According to PBEsol, Ag2SnSSe2 (Cmc2_1, no. 36) has a volume of 26 Å³/atom.
According to r²SCAN+SOC, BaPt2In2 (I4/mmm, no. 139) has a volume of 24 Å³/atom.
At the r²SCAN level, Hf3Co4Sb3 (P3m1, no. 156) shows a volume of 17 Å³/atom.
According to r²SCAN, ordered Y3AuSe1.5S0.5 (C2/m, no. 12) has a volume of 24 Å³/atom.
At the r²SCAN+rVV10 level, MgGa2Se4 (R-3m, no. 166) shows a volume of 24 Å³/atom.
According to r²SCAN, LaInS3 (P2_1/m, no. 11) has a volume of 24 Å³/atom.
According to BLYP, Ti3Pt2NiAl3 (P-62m) has a volume of 16 Å³/atom.
According to r²SCAN+rVV10, C4H2CoN2O5S (P2_1, no. 4) has a volume of 11 Å³/atom.
When CdIn2O4 (Fd-3m) is measured, the volume is 13.75 Å³/atom (diffraction). At the MACE-MPA-0+D3(BJ) (machine-learned potential) level, spinel CdIn2O4 (Fd-3m, no. 227) shows a volume of 14 Å³/atom.
At the r²SCAN level, Rb4Pd (P-3m1, no. 164) shows a volume of 68 Å³/atom.
According to r²SCAN, Pd8AsP2 (Cm, no. 8) has a volume of 15 Å³/atom.
At the r²SCAN level, AgInI2 (I4/mcm, no. 140) shows a volume of 34 Å³/atom.
At the r²SCAN level, Cu2AuGa (Pmmn, no. 59) shows a volume of 14 Å³/atom.
According to r²SCAN, CaFe3Sn4 (Fmmm, no. 69) has a volume of 20 Å³/atom.
Measurements on KBiP4O12 (P21/c) find a volume of 13.50 Å³/atom (diffraction). At the r²SCAN level, KBiP4O12 (P2_1, no. 4) shows a volume of 14 Å³/atom.
At the r²SCAN+rVV10 level, Bi2MnSnS6 (P42/nnm) shows a volume of 26 Å³/atom.
According to HSE06+D3, C2H3AgClN (P21/m) (at 0.5 GPa) has a volume of 14 Å³/atom.
At the r²SCAN level, Pt4Bi3Sb5 (R3, no. 146) shows a volume of 24 Å³/atom.
According to r²SCAN+rVV10, Rb3ThBr7 (Cm, no. 8) has a volume of 39 Å³/atom.
According to r²SCAN, LiMgInF6 (P321, no. 150) has a volume of 12 Å³/atom.
According to r²SCAN, Y2Fe3Ir2B4 (Fmmm, no. 69) has a volume of 13 Å³/atom.
At the r²SCAN level, Ba2CaZn3Ge4 (P-4m2, no. 115) shows a volume of 24 Å³/atom.
According to r²SCAN+rVV10, Zn2InPS2 (Imm2, no. 44) has a volume of 21 Å³/atom.
At the r²SCAN level, Pd2AuBi2 (C2/m) shows a volume of 22 Å³/atom.
At the r²SCAN level, ordered Hf0.5Zr0.5GeAs (P4mm, no. 99) shows a volume of 19 Å³/atom.
According to r²SCAN, ZnInGaSn (F-43m, no. 216) has a volume of 22 Å³/atom.
At the MS2 level, γ-Ge3N4 (Fd-3m) shows a volume of 10 Å³/atom.
At the r²SCAN+rVV10 level, NiSnSb2S6 (P2_1/c, no. 14) shows a volume of 22 Å³/atom.
According to r²SCAN, BaFe2Al9 (P6/mmm, no. 191) has a volume of 18 Å³/atom.
At the r²SCAN level, Ba5Si4 (C2/m, no. 12) shows a volume of 34 Å³/atom.
At the r²SCAN level, LaPdCuGa2 (P4/nmm, no. 129) shows a volume of 19 Å³/atom.
According to PBEsol, Cu5Au2Al (I4/mmm) has a volume of 13 Å³/atom.